Calculated properties

ordered Cs<sub>0.5</sub>Rb<sub>0.125</sub>K<sub>0.375</sub>H (space group No. 166) was studied in r²SCAN+rVV10, where its average Bader volume of Cs equals 40.6 Å3, its average Bader volume of Rb equals 31.1 Å3, its average Bader volume of K equals 24.8 Å3 and its average Bader volume of H equals 20.4 Å3.
Within r²SCAN+rVV10, CsBa2Br5 (space group P21/c) is found to have an incompressibility of 20 GPa.
4H-MnBaO<sub>3</sub> was studied in r²SCAN+U, where its elastic tensor component C<sub>11</sub> equals 243 GPa, its elastic tensor component C<sub>12</sub> equals 80.3 GPa, its elastic tensor component C<sub>13</sub> equals 59.4 GPa, its elastic tensor component C<sub>33</sub> equals 309 GPa and its elastic tensor component C<sub>44</sub> equals 70.7 GPa.
Within r²SCAN+rVV10 with HSE06 band edges, a vacancy on the thallium sublattice in C<sub>6</sub>H<sub>3</sub>Cl<sub>2</sub>OTl (space group No. 14) (at the chemical potentials of the host's decomposition phases) (remark: further charges may be stable) is found to have a formation energy ΔE<sub>f</sub> with the Fermi level at the center of the bandgap of -0.66 eV.
Within PBEsol, ordered MoGe<sub>0.5</sub>Si<sub>1.5</sub> (space group No. 99) is found to have an incompressibility of 208 GPa.
Within HSE06 with spin–orbit coupling, electrons in the conduction band of C₄H₅AgN₄S₂ (space group P-1, no. 2) is found to have a S (900 K, doping 1e+18 cm⁻³) of -734 uV/K, a S (900 K, doping 1e+19 cm⁻³) of -536 uV/K, a S (900 K, doping 1e+20 cm⁻³) of -337 uV/K and a S (900 K, doping 1e+21 cm⁻³) of -130 uV/K.
RuCa<sub>3</sub>O<sub>6</sub> (space group No. 14) was studied in r2SCAN, where its average Bader volume of Ca equals 11.6 Å3, its average Bader volume of Ru equals 9.2 Å3 and its average Bader volume of O equals 13.7 Å3.
Sn<sub>3</sub>Cu<sub>7</sub>Co<sub>2</sub> (space group No. 44) was studied in PBEsol+DMFT, where its largest lasting magnetic moment of any d shell in the paramagnetic regime equals 0.407 μ_B, its max. instantaneous d moment equals 1.407 μ_B and its quasiparticle mass renormalization equals 1.489.
Within r²SCAN+U, MoCr<sub>2</sub>O<sub>6</sub> (space group No. 136) is found to have a principal component of the electric field gradient at the chromium site of 0.33 ×10²¹ V/m², an EFG asymmetry parameter η at the Cr site of 0.42, a Cr quadrupolar coupling magnitude of 1.21 MHz, a highest nuclear quadrupole resonance frequency of chromium of 0.621 MHz, a principal component of the electric field gradient at the molybdenum site of 2.86 ×10²¹ V/m² and an EFG asymmetry parameter η at the Mo site of 0.86.
Within r²SCAN+U, Mg3NiO4 (space group Cmmm) (at 300 K) is found to have a lattice contribution to the thermal conductivity along a within one grain of size 100 nm of 15 W/m-K, a lattice thermal conductivity κ<sub>L</sub> of an individual 100 nm crystallite along the b axis of 13 W/m-K and an intragranular κ<sub>lat</sub> along the c axis (grain size 100 nm) of 18 W/m-K.
The (0 0 1) face of EuRh<sub>2</sub>P<sub>2</sub> (europium rhodium phosphide) (space group I4/mmm) (top layer half a plane of Eu, then P) was studied in r2SCAN, where its surface energy equals 1.0 J/m^2.
LiCmCl<sub>4</sub> (space group No. 88) was studied in r2SCAN, where its average Bader volume of Li equals 3.8 Å3, its mean Bader volume per curium atom equals 18.6 Å3 and its average Bader volume of Cl equals 29.7 Å3.
C15 YIr2 (space group Fd-3m) was studied in BEEF-vdW, where its ΔE<sub>f</sub> equals -0.8 eV atom⁻¹. Measurements on it find a formation enthalpy of -178 kJ/mol (by direct-synthesis calorimetry).
Within r2SCAN, Sc8PtAg2 (space group C2/m) is found to have an electronic density of states at the Fermi level N(E<sub>F</sub>) of 0.45 per eV per atom.
Within r2SCAN, HgLaSi (space group No. 63) is found to have a theoretical electronic band gap of 0.0 eV.
Within r²SCAN+rVV10, Al<sub>2</sub>SrSiS<sub>6</sub> (space group No. 15) is found to have a ΔE<sub>f</sub> of -1.3 eV atom⁻¹.
Within r2SCAN, CuCdCr4Se8 (space group F-43m) is found to have a principal component of the electric field gradient at the copper site of 0.00 ×10²¹ V/m², a principal component of the electric field gradient at the cadmium site of 0.00 ×10²¹ V/m², a principal component of the electric field gradient at the chromium site of -0.69 ×10²¹ V/m², an EFG asymmetry parameter η at the Cr site of 0.00, a Cr quadrupolar coupling magnitude of 2.50 MHz and a highest nuclear quadrupole resonance frequency of chromium of 1.25 MHz.
Within r²SCAN+rVV10, Y<sub>8</sub>AsP<sub>3</sub>Te<sub>3</sub> (space group No. 166) is found to have a volume-normalised absorption cross-section of a small spherical particle in water over 400–700 nm of 13 μm²/μm³ and a volume-normalised absorption cross-section of a small spherical particle in water over 700–1350 nm of 15 μm²/μm³.
YCoC2 (space group Amm2) was studied in r2SCAN, where its principal component of the electric field gradient at the yttrium site equals 1.83 ×10²¹ V/m², its EFG asymmetry parameter η at the Y site equals 0.99, its principal component of the electric field gradient at the cobalt site equals 8.63 ×10²¹ V/m², its EFG asymmetry parameter η at the Co site equals 0.23, its Co quadrupolar coupling magnitude equals 87.6 MHz and its highest nuclear quadrupole resonance frequency of cobalt equals 18.7 MHz.
Within HSE06 with spin–orbit coupling, free carriers (electrons) in MgGeSe<sub>2</sub> (space group No. 164) is found to have a highest power factor normalised by the relaxation time at room temperature of 18 ×10¹⁰ W/(m K² s), a highest power factor normalised by the relaxation time at 600 K of 69 ×10¹⁰ W/(m K² s) and a highest power factor normalised by the relaxation time at 900 K of 130 ×10¹⁰ W/(m K² s).
Within SOGGA, NbTaSi<sub>3</sub>As (space group No. 8) is found to have a V/N of 16 A^3/atom.
BaNiCl6 (space group R-3m) (at 2 GPa) was studied in BEEF-vdW, where its median of the optical transition energies equals 1.234 eV.
Within r2SCAN, Ti3W (space group P21/m) is found to have an electronic density of states at the Fermi level N(E<sub>F</sub>) of 1.42 per eV per atom.
ScLi<sub>3</sub>Br<sub>4</sub>Cl<sub>2</sub> (space group No. 5) was studied in r2SCAN, where its Cl quadrupolar coupling magnitude equals 5.94 MHz and its highest nuclear quadrupole resonance frequency of chlorine equals 3.30 MHz.